V3Te4 (space group C2/m) by r2SCAN -> Fermi-level DOS projected onto V 3d orbitals (per eV per V atom) 1.06, Fermi-level DOS projected onto Te 5s orbitals (per eV per Te atom) 0.016, Fermi-level DOS projected onto Te 5p orbitals (per eV per Te atom) 0.21
K2Cd(O2)(SeO4)2 (space group P-1) by r2SCAN -> ΔHf -1.11 eV per atom
Rb2NbF4 (space group I4/mmm) by PBEsol -> lowest optical phonon frequency at Γ (imaginary shown as negative) 22.77 cm-1
InZnIr₂Co₂Ti₂ (space group P-4m2) by r2SCAN -> Fermi-level DOS projected onto Ti 3d orbitals (per eV per Ti atom) 0.41, Fermi-level DOS projected onto Co 3d orbitals (per eV per Co atom) 0.25, Fermi-level DOS projected onto Ir 5d orbitals (per eV per Ir atom) 0.23, Fermi-level DOS projected onto Zn 3d orbitals (per eV per Zn atom) 0.011, Fermi-level DOS projected onto In 5s orbitals (per eV per In atom) 0.020, Fermi-level DOS projected onto In 5p orbitals (per eV per In atom) 0.16
TiV₃ (space group Cmmm) by PBEsol -> density of states N(E) averaged over approximately EF ± 0.4 eV 1.645 states/eV per atom, highest Γ-point phonon frequency of the simulation cell 260.7 cm-1
Sr2HfBiO6 (space group P21/c), (010) surface, 6.0 Å film by HSE06 (remark: doubtful: it includes the strain energy of another functional's geometry) -> surface formation energy 0.93 J m⁻²
MnTaHf (space group Imma) by r2SCAN -> net spin moment 0.22 μ_B/atom
Mg2TiPd3 (space group P4/mmm) by r2SCAN -> net spin moment 0.00 μ_B/atom
RuCrV (space group Amm2) by r2SCAN -> saturation magnetization 0.31 T, degree of spin polarisation at the Fermi energy 70 %
InWO4F (space group C2/m) by r2SCAN -> mean atomic volume 17.2 Å³ per atom
chalcopyrite beryllium silicon nitride (space group I-42d), +1% equibiaxial strain in (110) by PET-MAD-S 1.6 (machine-learned potential) -> mean atomic volume 8.4 Å³ per atom; vs observed: unstrained BeSiN2 (Pna21): volume = 8.36 Å³/atom (diffraction)
scandium(III) telluride (space group Immm) by r2SCAN+rVV10 -> electron DOS effective mass 0.56 m₀, 300 K effective density of conduction-band states NC 1e+19 cm⁻³, energy separation between the two lowest conduction bands 0.65 eV, effective hole mass 0.22 m₀, m*_DOS,h 0.24 m₀, effective density of states for holes at T = 300 K 3e+18 cm⁻³